Simulation summary

ordered HgSe0.4Te0.6 in R3m by PET-OMAD-S+D3(BJ) (machine-learned potential) => volume per atom 31.1 A^3/atom
C14H20MnN2O10 in P-1 by r2SCAN+D3(BJ) => volume per atom 8.8 A^3/atom; vs observed: volume 9.37 Å³/atom (295 K, diffraction)
Pb5TlCl11 in C2/m by r2SCAN+rVV10 => volume per atom 29.1 A^3/atom
BiPtMg in F-43m by DFT-r2SCAN => volume per atom 22.5 A^3/atom
Ni2CuPt6Co3 in C2/m by DFT-PBEsol => volume per atom 13.1 A^3/atom
TiPd2Au3 in P21/m by DFT-r2SCAN => volume per atom 16.2 A^3/atom
TaTi3N in Pm-3m by DFT-HSE06 => volume per atom 14.3 A^3/atom
CaBO3H in P2_1/c by DFT-r2SCAN => volume per atom 10.6 A^3/atom; vs observed: volume 10.61 Å³/atom (diffraction)
WN in P6_3mc by r2SCAN+SOC => volume per atom 10.1 A^3/atom; vs observed: WN (P-6m2): volume 10.23 Å³/atom (diffraction)
NaCl-type GaTe, +1.5% uniaxial strain along [001] by vdW-DF-cx => volume per atom 25.9 A^3/atom; vs observed: unstrained GaTe (C2/m): volume 29.94 Å³/atom (diffraction)
Lu3O4 in P-1 by DFT-r2SCAN => volume per atom 14.9 A^3/atom
Sr11Si4O19 in I-4m2 by DFT-r2SCAN => volume per atom 16.1 A^3/atom
Al2Ga3P4As in R3m by TPSS => volume per atom 21.1 A^3/atom
SrW5Si3 in Pmm2 by DFT-r2SCAN => volume per atom 17.8 A^3/atom
Pd2SrAsP3 in Imm2 by r2SCAN+SOC => volume per atom 20.3 A^3/atom
ZrYP2 in P4/mmm by DFT-r2SCAN => volume per atom 20.4 A^3/atom